crystal & symmetry & case & experimental value & method & calculated band gap [eV] \\
\hline
CsCl-type CoSi & Pm$\bar{3}$m & +0.5% strain applied along the [111] axis & - & r²SCAN & 0.00 \\
Ti9SnO20 & C2/m & - & - & HSE & 3.44 \\
CrB$_{4}$ & Immm & - & - & r²SCAN & 0.00 \\
CsBePaS$_{4}$ & P2$_{1}$/m & - & - & r²SCAN+rVV10 & 1.32 \\
K$_{3}$NbO(AsO$_{4}$)$_{2}$ & Pnma & - & - & r²SCANh & 4.78 \\
RbMoCl$_{6}$ & C2/c & - & - & HSE & 1.23 \\
Co$_{2}$TiIn & P4/mmm & - & - & r²SCAN & 0.00 \\
K2IF & P4/nmm & - & - & r²SCAN+rVV10 & 4.92 \\
Na3Ba2NpS6 & C2/m & - & - & HSE & 1.85 \\
Nb$_{6}$TaAl & Cmmm & - & - & GGA-PBEsol & 0.00 \\
NaCo2F6 & C2/m & - & - & r²SCAN+U & 0.19 \\
Sc$_{5}$P$_{4}$S & I4/mmm & under 3 GPa & - & HISS & 0.00 \\
YCrMoN$_{4}$ & Cm & - & - & r²SCAN & 0.00 \\
CuCd$_{3}$Cl$_{8}$ & C2/m & - & - & HSE & 2.45 \\
ScAlO3 & P21/m & - & - & GAM & 4.63 \\
Mg2HgZnSe4 & I-42m & (100) surface, 11.9 Å film & - & HSEsol & 2.18 \\
NaNb$_{3}$O$_{8}$ & Ia$\bar{3}$ & - & - & HSE & 3.90 \\
GdZr$_{6}$MoO$_{16}$ & I422 & - & - & HSE & 2.58 \\
MoRu$_{3}$Al$_{2}$ & Cmmm & - & - & HSEsol & 0.00 \\
Mg$_{2}$Sn$_{3}$O$_{8}$ & P6$_{3}$mc & - & - & GW (G₀W₀@r²SCAN) & 4.71 \\
LiO & P$\bar{6}$2m & +2% strain applied along the [1$\bar{1}$00] axis & unstrained LiO (P63/mmc): optical gap = 3.0 eV (powder, 295 K, UV/Vis diffuse reflectance) & HSE & 4.12 \\
Bi$_{3}$SbS$_{6}$ & C2/m & - & - & r²SCAN+D4 & 1.03 \\
NaLiSn$_{2}$Te$_{3}$ & R3m & - & - & HSEsol & 1.24 \\
K2OsBr6 & C2/m & (001) surface, 11.9 Å film & - & HSE & 1.38 \\
Ru2I5Br & Amm2 & - & - & HSE & 0.78 \\
Mg3MoN4 & Pmn21 & - & - & an optimally tuned hybrid with spin-orbit coupling & 4.56 \\
InNbF8 & P1 & - & - & r²SCAN+rVV10 & 4.76 \\
Mo$_{2}$SbSe$_{2}$ & P2$_{1}$/m & - & - & r²SCAN & 0.00 \\
RuP$_{4}$ & C2/c & - & RuP4 (r, CdP4 type, P21/c): band gap = 0.38 eV (powder, 300 to 500 K, thermal gap, twice the resistivity activation energy, resistivity vs temperature) & HSE & 1.46 \\
GeBi$_{2}$Te$_{4}$ & R$\bar{3}$m & biaxially strained by +2% in the (10$\bar{1}$0) plane & unstrained GeBi2Te4 (R-3m): band gap = 0.18 eV & DSH & 0.97 \\
In$_{2}$AlP$_{3}$ & Imm2 & - & - & HSE & 2.12 \\
zinc-blende SiGe & - & +3% [001]/[110] shear strain & Si0.5Ge0.5 (alloy, amorphous): optical gap = 1.43 eV (film, hydrogenated a-Si,Ge:H, about 50 at.% Ge, magnetron sputtered, Tauc plot) & r²SCAN & 0.60 \\